First-principles data

C14H24N6Rb2 (space group P-1)
functional: r2SCAN+rVV10
volume: 8.8 Å³ per atom
experiment: volume = 9.30 Å³/atom (150 K, diffraction)

intermetallic SrNiIrAl₅ (space group Imm2)
functional: r2SCAN
reflectance (450 nm): 47 %
reflectance (550 nm): 52 %
reflectance (633 nm): 56 %
reflectance (650 nm): 57 %

silver copper palladium fluoride AgCuPd₂F₈ (space group C2/m)
functional: r2SCAN+U
field gradient Vzz (Ag): 3.89 ×10²¹ V/m²
field gradient's asymmetry (Ag): 0.29
field gradient Vzz (Cu): 26.9 ×10²¹ V/m²
field gradient's asymmetry (Cu): 0.15
quadrupole coupling size (Cu): 143 MHz
highest NQR line (Cu): 71.9 MHz

CaP3 (space group C2/m)
functional: r2SCAN
bulk modulus: 58 GPa

zinc beryllium telluride ZnBeTe₂ (space group Pmn2₁)
functional: HSE06
electronic permittivity: 7.10
refractive index: 2.66
birefringence: 0.027
reflectance below the gap: 0.206
electronic polarisability: 16.1 Å³ per formula unit

ZrRhPdAl (space group I-4m2)
functional: r2SCAN
absorption of a small sphere in water (400 to 700 nm): 12 μm²/μm³
absorption of a small sphere in water (700 to 1350 nm): 4.1 μm²/μm³

platinum indium germanide Pt₁₂In₃Ge (space group P4/mmm)
functional: r2SCAN
colour CIELAB (L*): 85
colour CIELAB (a*): -2
colour CIELAB (b*): 5
colour CIELAB (C*): 5

orthorhombic YCuS₂ (100) on a cubic TiPtSn (100) substrate
functional: r2SCAN+rVV10 with HSE06 band edges
valence offset (film less substrate): -1.05 eV
conduction offset (film less substrate): 0.398 eV

Ag₂SiSe₃ (space group P2₁/c)
functional: r2SCAN
highest phonon frequency: 461 cm-1
mean phonon frequency: 153 cm-1
Debye temperature of the mean phonon frequency: 293 K
widest phonon gap: 90 cm-1
zero point energy: 28.4 meV/atom
isochoric specific heat at 298 K: 0.291 J/(g K)

sodium copper neptunium chloride NaCuNpCl₆ (space group P3̄1c)
functional: r2SCAN+U+rVV10
sizes of spin moments (with spin-orbit coupling, Np): 2.73 μB
net spin moment (with spin-orbit coupling): 2.87 μB per formula unit

Zr₆B₂CS₃ (space group C2/m)
functional: r2SCAN
colour CIELAB (L*): 68
colour CIELAB (a*): 0.00
colour CIELAB (b*): -4
colour CIELAB (C*): 4

Sr₂STe (space group P4/mmm), on the lattice of Ba2STe
functional: HSE06
lowest optical phonon at the zone centre (negative if imaginary): -62.16 cm⁻¹

C₂H₂O₄·2H₂O (space group P2₁/c)
functional: r2SCAN+rVV10
electrons per atom (filled shells, C 2p): 1.9
band centre from the valence band top (filled shells, C 2p): -6.29 eV
electrons per atom (filled shells, H 1s): 0.4
band centre from the valence band top (filled shells, H 1s): -7.06 eV
electrons per atom (filled shells, O 2p): 4.8
band centre from the valence band top (filled shells, O 2p): -3.46 eV

arsenopyrite-type FeAsSe
functional: r2SCAN
distance to the next valence band: 0.00 eV

lithium thallium lanthanum oxide Li₂TlLaO₄ (space group I4̄2m)
functional: r2SCAN
field gradient Vzz (Li): 0.38 ×10²¹ V/m²
field gradient's asymmetry (Li): 0.00
quadrupole coupling size (Li): 0.364 MHz
highest NQR line (Li): 0.182 MHz
field gradient Vzz (Tl): 6.43 ×10²¹ V/m²
field gradient's asymmetry (Tl): 0.00

manganese indium aluminum fluoride MnInAlF₆ (space group P312)
functional: HSE06
sizes of the largest moments within atomic spheres (Mn): 4.29 μB

titanium nickel arsenide Ti₃Ni₄As₄ (space group Pm)
functional: r2SCAN
nearest neighbours (Ni–As): 2.31 Å
nearest neighbours (Ti–As): 2.49 Å

intermetallic Ca₂Au₁₂Zn₅ (space group R3̄m)
functional: r2SCAN
plasma frequency: 5.16 eV
rms Fermi velocity: 7.87 ×10⁵ m/s
resistivity times mean free path: 15.4 ×10⁻¹⁶ Ω m²
lowest plasma frequency: 4.91 eV
highest plasma frequency: 5.65 eV
resistivity times mean free path along best axis: 13.7 ×10⁻¹⁶ Ω m²

BaCaSn (space group Pnma)
functional: HSE06 + SOC
undoped Seebeck coefficient (c, 300 K): -945 μV/K
undoped Seebeck coefficient (c, 600 K): -521 μV/K
undoped Seebeck coefficient (c, 900 K): -374 μV/K

stibioclaudetite (SbAsO3) (space group P21/c)
functional: r2SCAN+rVV10
field gradient Vzz (Sb): -38.5 ×10²¹ V/m²
field gradient's asymmetry (Sb): 0.23
quadrupole coupling size (Sb): 505 MHz
highest NQR line (Sb): 150 MHz
field gradient Vzz (As): -27.7 ×10²¹ V/m²
field gradient's asymmetry (As): 0.09

PbSiGe6 (space group I-4), +3% biaxial strain in the (001) plane, other dimensions held
functional: r2SCAN
mean distance to the nearest neighbour: 2.525 Å
shortest distance from Pb to its first shell of neighbours: 2.724 Å
longest distance from Pb to its first shell of neighbours: 2.724 Å

sodium barium uranium oxide Na₂BaU₂O₇ (space group I4/mmm)
functional: r2SCAN+U
energy above hull: 4 meV/atom
density: 6.71 g/cm³

chromium(III) sulfide (Cr₂S₃) (space group R3̄c)
functional: PBEsol
net moment: 1.20 μB per atom

Sr2YCu2CoO7 (space group Fmmm)
functional: r2SCAN+U
field gradient Vzz (Sr): -6.18 ×10²¹ V/m²
field gradient's asymmetry (Sr): 0.13
quadrupole coupling size (Sr): 45.6 MHz
highest NQR line (Sr): 7.59 MHz
field gradient Vzz (Y): -2.26 ×10²¹ V/m²
field gradient's asymmetry (Y): 0.08

strontium calcium zinc nitride SrCaZnN₂ (space group I4mm)
functional: PBEsol
bulk modulus: 78 GPa

intermetallic GdPtAl₂ (space group Cmcm)
functional: r2SCAN
remark: the magnetic order is undecided
net moment: 0.00 μB per atom

barium yttrium tantalate (Ba₂YTaO₆) (space group I4/m), missing tantalum atom
functional: r2SCAN with HSE06 band edges
remark: further charges may be stable
zero phonon line (electron capture at charge -1): 2.64 eV
relaxation energy (electron capture at charge -1): 2.77 eV
mean phonon energy (electron capture at charge -1): 44 meV
lower bound on the Huang Rhys factor (electron capture at charge -1): 63.4
classical barrier to nonradiative capture (electron capture at charge -1): 0.00 eV

NaTlS (space group P3m1)
functional: WC
theoretical smallest direct gap: 1.542 eV

NbW₂Ge₂Si₄ (space group Fmm2), -0.75% uniaxial strain along [010]
functional: HSE12+SOC
theoretical band gap: 0.00 eV

strontium zinc fluoride SrZn₂F₆ (space group P3̄1m), (112̄0) surface plane, terminated by 2 F, with F beneath, from the bulk band edges
functional: HSE06
surface electron affinity: 2.57 eV

intermetallic Hf₆Zn₅In (space group Immm)
functional: r2SCAN
width of hyperbolic range: 0.00 eV
mean interband ε2 from 800 to 2500 nm: 39

barium iridium zinc boride BaIr₂Zn₂B (space group P4/mmm)
functional: r2SCAN
states at the Fermi level per eV per atom of its element (Ba 5d): 0.69
states at the Fermi level per eV per atom of its element (Ir 5d): 0.23
states at the Fermi level per eV per atom of its element (Zn 3d): 0.008
states at the Fermi level per eV per atom of its element (B 2p): 0.15